Calculated properties

Zr2NbPt9 [P4/mmm] by r2SCAN => quadrupole coupling size (Nb) 18.5 MHz, highest NQR line (Nb) 3.09 MHz
Na3Sc3TiTe8 [R-3m] by r2SCAN+rVV10 => quadrupole coupling size (Sc) 3.60 MHz, highest NQR line (Sc) 0.770 MHz, field gradient Vzz (Ti) -0.85 ×10²¹ V/m², field gradient's asymmetry (Ti) 0.00, quadrupole coupling size (Ti) 5.08 MHz, highest NQR line (Ti) 1.09 MHz
MgZn11Ga [C2/m] by r2SCAN => quadrupole coupling size (Ga) 6.28 MHz, highest NQR line (Ga) 3.31 MHz
(C6H8N4)Cl2 [C2/m] by r2SCAN+rVV10 => quadrupole coupling size (Cl) 6.99 MHz, highest NQR line (Cl) 3.65 MHz
ScMg2Ag3 [P4/mmm] by r2SCAN => quadrupole coupling size (Mg) 0.313 MHz, highest NQR line (Mg) 0.094 MHz
Mg14HfNb [Amm2] by r2SCAN => quadrupole coupling size (Nb) 9.28 MHz, highest NQR line (Nb) 1.51 MHz
TaSb [P4/nmm] by r2SCAN+rVV10 => quadrupole coupling size (Sb) 87.3 MHz, highest NQR line (Sb) 26.2 MHz
Li3Cr2TiO6 [P-1] by r2SCAN+U => quadrupole coupling size (Ti) 33.9 MHz, highest NQR line (Ti) 7.18 MHz
CaGa2TeO6 [C2/c] by r2SCAN => quadrupole coupling size (Ga) 26.8 MHz, highest NQR line (Ga) 14.5 MHz, field gradient Vzz (Te) -38.3 ×10²¹ V/m², field gradient's asymmetry (Te) 0.54
pyrite-type GeN2 by r2SCAN => quadrupole coupling size (N) 4.16 MHz, highest NQR line (N) 3.12 MHz
BaGaIrO6 [P312] by r2SCAN => quadrupole coupling size (Ga) 25.6 MHz, highest NQR line (Ga) 12.9 MHz, field gradient Vzz (O) 9.40 ×10²¹ V/m², field gradient's asymmetry (O) 0.29, quadrupole coupling size (O) 5.82 MHz, highest NQR line (O) 1.72 MHz
Ba6Sr10Ca [P-31m] by r2SCAN => quadrupole coupling size (Ca) 1.01 MHz, highest NQR line (Ca) 0.216 MHz
La2BiF11 [Ibam] by r2SCAN => quadrupole coupling size (Bi) 143 MHz, highest NQR line (Bi) 23.8 MHz
CsCrGe2Cl8 [P-3] by r2SCAN+U+rVV10 => quadrupole coupling size (Cr) 0.452 MHz, highest NQR line (Cr) 0.226 MHz, field gradient Vzz (Ge) -15.5 ×10²¹ V/m², field gradient's asymmetry (Ge) 0.00, quadrupole coupling size (Ge) 73.7 MHz, highest NQR line (Ge) 12.3 MHz
Ba5Bi2AsO [Cmc21] by r2SCAN+rVV10 => quadrupole coupling size (O) 0.788 MHz, highest NQR line (O) 0.235 MHz
ThHTeBr [R3m] by r2SCAN+rVV10 => quadrupole coupling size (H) 0.031 MHz, highest NQR line (H) 0.023 MHz, field gradient Vzz (Te) 2.67 ×10²¹ V/m², field gradient's asymmetry (Te) 0.00, field gradient Vzz (Br) 1.05 ×10²¹ V/m², field gradient's asymmetry (Br) 0.00
ZnCoO3 [P-1] by r2SCAN+U => quadrupole coupling size (Co) 157 MHz, highest NQR line (Co) 33.6 MHz
NbCuZn [I4mm] by r2SCAN => quadrupole coupling size (Cu) 7.43 MHz, highest NQR line (Cu) 3.72 MHz, field gradient Vzz (Zn) -1.75 ×10²¹ V/m², field gradient's asymmetry (Zn) 0.00, quadrupole coupling size (Zn) 5.17 MHz, highest NQR line (Zn) 1.55 MHz
GdTiO3 [Pnma] by r2SCAN+U => quadrupole coupling size (Ti) 39.3 MHz, highest NQR line (Ti) 7.98 MHz
C14H10Cl2N2 [P21/c] by r2SCAN+rVV10 => quadrupole coupling size (Cl) 67.2 MHz, highest NQR line (Cl) 33.7 MHz
Th2Ga2Te [R-3m] by r2SCAN+rVV10 => quadrupole coupling size (Ga) 14.4 MHz, highest NQR line (Ga) 7.22 MHz, field gradient Vzz (Te) 1.99 ×10²¹ V/m², field gradient's asymmetry (Te) 0.00
Hf2TiP2 [P4/mbm] by r2SCAN => quadrupole coupling size (Ti) 21.6 MHz, highest NQR line (Ti) 4.63 MHz, field gradient Vzz (P) 2.49 ×10²¹ V/m², field gradient's asymmetry (P) 0.14
K2Mg2InCl7 [I4/mmm] by r2SCAN+rVV10 => quadrupole coupling size (Mg) 1.19 MHz, highest NQR line (Mg) 0.358 MHz, field gradient Vzz (In) 0.40 ×10²¹ V/m², field gradient's asymmetry (In) 0.00, quadrupole coupling size (In) 7.55 MHz, highest NQR line (In) 1.26 MHz
V2RuIr5 [Pbam] by r2SCAN => quadrupole coupling size (Ru) 24.0 MHz, highest NQR line (Ru) 7.11 MHz
RbKCdPb [Ama2] by r2SCAN => quadrupole coupling size (K) 1.36 MHz, highest NQR line (K) 0.708 MHz, field gradient Vzz (Cd) -22.4 ×10²¹ V/m², field gradient's asymmetry (Cd) 0.22, field gradient Vzz (Pb) 13.6 ×10²¹ V/m², field gradient's asymmetry (Pb) 0.99
CaMoO4 [I41/amd] by r2SCAN => quadrupole coupling size (Mo) 2.87 MHz, highest NQR line (Mo) 0.862 MHz, field gradient Vzz (O) 1.84 ×10²¹ V/m², field gradient's asymmetry (O) 0.49, quadrupole coupling size (O) 1.14 MHz, highest NQR line (O) 0.328 MHz [measured: CaMoO4 (I41/a): quadrupole coupling = 2.94 MHz (for Mo, for ⁹⁵Mo)]
CaAuSb [P63/mmc] by r2SCAN => quadrupole coupling size (Sb) 286 MHz, highest NQR line (Sb) 85.9 MHz
Sc4SiCSb [Cmcm] by r2SCAN => quadrupole coupling size (Sb) 95.6 MHz, highest NQR line (Sb) 28.5 MHz
La2Ir4CuAs3 [P-4m2] by r2SCAN => quadrupole coupling size (Cu) 2.82 MHz, highest NQR line (Cu) 1.41 MHz
InGaBi [I4mm] by r2SCAN+rVV10 => quadrupole coupling size (Ga) 4.64 MHz, highest NQR line (Ga) 2.32 MHz, field gradient Vzz (Bi) -21.3 ×10²¹ V/m², field gradient's asymmetry (Bi) 0.00, quadrupole coupling size (Bi) 218 MHz, highest NQR line (Bi) 36.3 MHz
La2O2(CN2) [P-3m1] by r2SCAN => quadrupole coupling size (N) 0.646 MHz, highest NQR line (N) 0.485 MHz
BaSrLa2Ir [P4/mmm] by r2SCAN => quadrupole coupling size (Sr) 103 MHz, highest NQR line (Sr) 17.2 MHz